Calculations on In23Rb6Sb17 [P3] with hybrid DFT (HSE06) yield a calculated least direct gap of 0.32 eV.

With DFT (r2SCAN), we obtain for a neutral Si vacancy in Rh2Si [Pnma] (Si-rich) a unrelaxed formation energy of 3.87 eV and a change of net moment of 0.0 μB.

When Au6Cs4S5 (P31m) is measured, the volume is 32.04 Å³/atom (diffraction). With r2SCAN+rVV10, we obtain for Au6Cs4S5 [P31m] a volume of 31 Å³/atom.

Calculations on hexagonal H3LaO3 with hybrid DFT (HSE06) yield a calculated smallest direct gap of 5.371 eV.

With r2SCAN+rVV10, we obtain for AlS3Te [P21/c] a hole mass (along [101]) of 0.098 m_e, a hole mass (along [10−1]) of 5.5 m_e and a hole mass (along b) of 6.4 m_e.

With r2SCAN+rVV10, we obtain for CsCu3Se4Ti [P21/m] a mean electron effective mass of 3.10 m_e.

With DFT (r2SCAN), we obtain for a Fe3MnSc2(02-21) slab [R-3m] a surface energy of 1.9 J/m2.

Calculations on ScInAl2O6 [Cm] with hybrid DFT (HSE06) yield a calculated smallest direct gap of 5.032 eV.

With DFT (r2SCAN), we obtain for In4MgSn3 [Immm] a mean Bader basin volume (Mg) of 7.1 Å³, a mean Bader basin volume (In) of 27.0 Å³ and a mean Bader basin volume (Sn) of 32.0 Å³.

With DFT (r2SCAN), we obtain for Ag2Al3Zn4 [P3m1] a width of hyperbolic range of 0.00 eV and a mean interband ε2 from 800 to 2500 nm of 111.

Calculations on WNiPd [Cmcm] with DFT (r2SCAN) yield a field gradient Vzz (W) of -1.49 ×10²¹ V/m², a field gradient's asymmetry (W) of 0.82, a field gradient Vzz (Ni) of -2.80 ×10²¹ V/m², a field gradient's asymmetry (Ni) of 0.29, a quadrupole coupling size (Ni) of 11.0 MHz and a highest NQR line (Ni) of 5.56 MHz.

Calculations on Cu2AlBSe4 [I-4] with DFT (r2SCAN) yield a powder d of 10.1 pm/V, a largest d with pump and harmonic polarised alike of 13.8 pm/V and a Miller ratio of 0.032 pm/V.

Calculations on C5H9LiO2 [P21/c] with r2SCAN+rVV10 shifted to the HSE06 gap yield a refractive index at long wavelengths of 1.54, an electronic permittivity of 2.36, a refractive index at 589 nm of 1.55, a birefringence at long wavelengths of 0.069, a birefringence at 589 nm of 0.073 and a Abbe number of 68.

With r2SCAN with HSE06 band edges, we obtain for Al at the Mg position (Al_Mg) in Bi6MgO16S2 [C2] a unpaired electrons (charge +1) of 0.00, a unpaired electrons (charge 0) of 1 and a unpaired electrons (charge -1) of 0.00.

With DFT (r2SCAN), we obtain for BePtSi [Pnma] a field gradient Vzz (Be) of 0.42 ×10²¹ V/m², a field gradient's asymmetry (Be) of 0.97, a quadrupole coupling size (Be) of 0.532 MHz, a highest NQR line (Be) of 0.305 MHz and a field gradient Vzz (Si) of -0.97 ×10²¹ V/m².

With DFT (r2SCAN), we obtain for AlSiW [I4mm] a states at the Fermi level per eV per atom of its element (W 5d) of 0.99, a states at the Fermi level per eV per atom of its element (Al 3p) of 0.19 and a states at the Fermi level per eV per atom of its element (Si 3p) of 0.15.

Calculations on Ba at the Rb position (Ba_Rb) in AsCuKRb [P21/m] (1/8 substitution) with r2SCAN+SOC (remark: doubtful: it includes the strain energy of another functional's geometry) yield a substitution energy of 0.2 eV.

With r2SCAN+U, we obtain for CrO6TbTe [P-31c] (for T = 300 K) a cubic forces at classical thermal displacements percent of harmonic of 13, a four phonon percent of heat carrying phonons scattering of 4 and a tunnelling percent of conductivity of 3.

Calculations on Si4Y3Zn4 [Immm] with DFT (r2SCAN) yield a unscreened plasma energy of free electrons of 3.68 eV, a least unscreened plasma energy over polarisations of 3.33 eV, a lowest plasmon of 15.10 eV, a sunlight absorbed by an opaque piece of 48 %, a daylight through a 10 nm film of 24 % and a width of hyperbolic range of 0.00 eV.

Calculations on AuCaIn3 [I4mm] with DFT (r2SCAN) yield an interband ε2 (0.5 eV) of 20, an interband ε2 (0.75 eV) of 21, an interband ε2 (1 eV) of 19, an interband ε2 (1.25 eV) of 28, an interband ε2 (1.5 eV) of 29 and an interband ε2 (2 eV) of 25.

Calculations on Cs2AgPuBr6 [Fm-3m] with r2SCAN+rVV10 yield a mean electron effective mass of 8.30 m_e.

Calculations on B3CaHO6 [Pna21] with DFT (r2SCAN) yield a strongest infrared line of 936 cm-1, a strongest infrared line's intensity of 1197 km/mol, a total infrared intensity of 9559 km/mol and a highest polar longitudinal frequency of 3607 cm-1.

With DFT (r2SCAN), we obtain for a neutral As antisite on the Al site (As_Al) in AlAsInSb [Pmn21] (calculated in a cell of 32 atoms) a mean outward shift of the defect site's first shell of neighbours of 0.122 Å and a largest shift of a host atom of 0.143 Å.

With r2SCAN+rVV10 with HSE06 band edges, we obtain for a Se vacancy (V_Se) in Ag2CdGeSe3Te [Cm] (4b position, fractional coordinates 0.36, 0.27, 0.25, optimal growth conditions for forming the defect) a formation energy with Fermi level in mid gap of 1.55 eV.